Simulation summary

We ran r²SCAN on C54 Al2Ru and found that its electron effective mass m* is 1.30 m_0.
When ScYCTe in P-6m2, no. 187 is calculated with r²SCAN, the interband imaginary permittivity ε″ at 0.5 eV is 4.5, the interband imaginary permittivity ε″ at 0.75 eV is 1.0, the interband imaginary permittivity ε″ at 1 eV is 5.8, the interband imaginary permittivity ε″ at 1.25 eV is 7.6, the interband imaginary permittivity ε″ at 1.5 eV is 9.6 and the interband imaginary permittivity ε″ at 2 eV is 11.
We ran HSE06 on Ge_P in Ga2CaP2 in P63/mmc, no. 194 and found that its (0/-) acceptor level above the valence band is 0.01 eV and its (0/-) acceptor level below the conduction band is 0.75 eV.
We ran r²SCAN+rVV10 on the (100) surface of MgCd7Te8 in F-43m and found that its surface energy σ is 0.45 J m⁻².
We ran r²SCAN on Ni5Fe2Cr in I4/mmm, no. 139 and found that its spontaneous magnetization is 0.72 T and its spin polarisation at the Fermi level is -77 %.
We ran optB88-vdW on 1T-hafnium(IV) telluride and found that its enthalpy of formation is -0.83 eV atom⁻¹.
We ran r²SCAN+rVV10 on CdN4H12B6O10 in Fdd2, no. 43 and found that its cell volume per atom is 7.5 Å^3/atom.
When IrLaBa3O6 in R-3c, no. 167 is calculated with r²SCAN, the one-dimensional r.m.s. amplitude of vibration of barium atoms at 0 K is 0.036 Å, the one-dimensional r.m.s. amplitude of vibration of lanthanum atoms at 0 K is 0.032 Å, the one-dimensional r.m.s. amplitude of vibration of iridium atoms at 0 K is 0.027 Å and the one-dimensional r.m.s. amplitude of vibration of oxygen atoms at 0 K is 0.060 Å.
We ran r²SCAN on InLu2 in P63/mmc, no. 194 and found that its normalized volume derivative of the magnetic moment, (V/M)(dM/dV) is -4.08 and its bulk modulus under hydrostatic loading is 63.3 GPa.
We ran r²SCAN+rVV10 on C6H10N3O11P2Tb in C2/c and found that its mh* along b is 5.2 m_0 and its hole effective mass at 17° from the normal to the bc plane is 26 m_0.
We ran r²SCAN on TaYbEu2O6 in C2/m, no. 12 and found that its Eu 5d partial density of states at the Fermi level per eV per Eu atom is 0.051, its Eu 4f partial density of states at the Fermi level per eV per Eu atom is 4.03, its Yb 5d partial density of states at the Fermi level per eV per Yb atom is 0.019, its Yb 4f partial density of states at the Fermi level per eV per Yb atom is 3.18, its Ta 5d partial density of states at the Fermi level per eV per Ta atom is 0.058 and its O 2p partial density of states at the Fermi level per eV per O atom is 0.038.
When Ni2In-type GaPtMn is calculated with r²SCAN with spin–orbit coupling, the magneto-crystalline anisotropy energy density K_MCA is 2.50 MJ/m³, the magnetocrystalline anisotropy energy is 0.71 meV per magnetic atom, the magnetic anisotropy field HK is 6.0 T, the magnetic hardness parameter κ is 1.70, the theoretical maximum energy product is 217 kJ/m³ and the spin magnetization is 1.04 T. When it is measured, the saturation moment per atom is 0.8767 μB (Ni2In type, powder, 4 K, VSM magnetometry).